DFT results

rock-salt BaS (space group Fm-3m), S vacancy, in the growth that favours it most | r2SCAN+rVV10 with HSE06 band edges (remark: further charges may be stable) | defect formation energy at mid-gap -1.22 eV
hexagonal Pd2Ge (11-21) | r2SCAN meta-GGA | H2O adsorption energy ΔE_ads in the molecular state from r2SCAN -0.30 eV
Gd3CuAl3Ge2 (space group P-62m) | r2SCAN meta-GGA | mean Bader effective charge QB of Gd 1.39 e | mean Bader effective charge QB of Cu -1.59 e | mean Bader effective charge QB of Al 0.43 e | mean Bader effective charge QB of Ge -1.94 e
Ca2Ir3Sn (space group R-3m) | r2SCAN meta-GGA | unscreened intraband plasma energy 3.33 eV | minimum unscreened plasma energy over polarizations 3.11 eV | lowest plasmon excitation energy 9.20 eV | plasmonic FOM (−Re ε/Im ε) at 633 nm 0.78 | solar absorptivity of the opaque material 33 % | visible light transmittance of a 10 nm film 28 %
Pb3Zn2S5 (space group C2/m), neutral Pb on the Zn site, 30-atom cell, chemical potentials of the pure elements | optPBE-vdW (remark: doubtful: it includes the strain energy of another functional's geometry) | energy of formation 0.2 eV
AuAsO4 (space group C2/c), F on O's site, site 8f at 0.02 0.23 0.07 | r2SCAN with HSE06 band edges | full width at half maximum of the emission band at 300 K for hole capture at charge 0 0.59 eV
HfZrTiPd4As4 (space group Pm) | r2SCAN meta-GGA | elastic constant C46 0.5 GPa
CaMgGa2Al2 (space group P-3m1) | r2SCAN meta-GGA | mean Bader effective charge QB of Ca 1.33 e | mean Bader effective charge QB of Mg 1.52 e | mean Bader effective charge QB of Ga -1.86 e | mean Bader effective charge QB of Al 0.43 e
Sc2YAlN4 (space group Cmm2) | r2SCAN50 | computed Eg 4.2 eV
PtP2O7 (space group P2_1/c), holes | r2SCAN + spin-orbit coupling | Seebeck coefficient at 300 K and a carrier concentration of 1e+18 cm⁻³ 639 μV/K | Seebeck coefficient at 300 K and a carrier concentration of 1e+19 cm⁻³ 441 μV/K | Seebeck coefficient at 300 K and a carrier concentration of 1e+20 cm⁻³ 248 μV/K | Seebeck coefficient at 300 K and a carrier concentration of 1e+21 cm⁻³ 81 μV/K
TlPb2NpCl8 (space group Pmmm) | r2SCAN+rVV10 shifted to the HSE06 gap | refractive index for 589 nm light polarised parallel to the a-axis 2.02 | refractive index along the b axis at 589 nm 2.05 | real part of the refractive index for E ∥ c at 589 nm 2.02
AlVO4 (space group C2/m) | r2SCAN meta-GGA | Pugh ratio (K/G) 2.01 | longitudinal speed of sound 8.88 km s⁻¹ | vt 4.86 km s⁻¹ | mean acoustic wave velocity 5.42 km s⁻¹ | TD 734 K | minimum lattice thermal conductivity 2.1 W/mK
Ba2SrSiO5 (space group I4/mcm) | r2SCAN+U ΔSCF, scaled to measurement (remark: in a strongly distorted host) | estimated lowest 4f→5d absorption energy of Ce³⁺ 3.02 eV
Ba2Ag2Se3 (space group C2/m) | r2SCAN+rVV10 | energy above the convex hull 24 meV/atom | cohesive energy Ec 4.11 eV per atom | density 6.15 g/cm^3
Nd2O2Te (space group I4/mmm) | r2SCAN meta-GGA | mean atomic volume 21 Å^3/atom [expt.: volume 20.75 Å³/atom (diffraction)]
Fe4Rh3 (space group I4/mmm) | r2SCAN meta-GGA | ρλ figure of merit along the worst transport axis 19.5 ×10⁻¹⁶ Ω m² | current spin polarisation P 52 %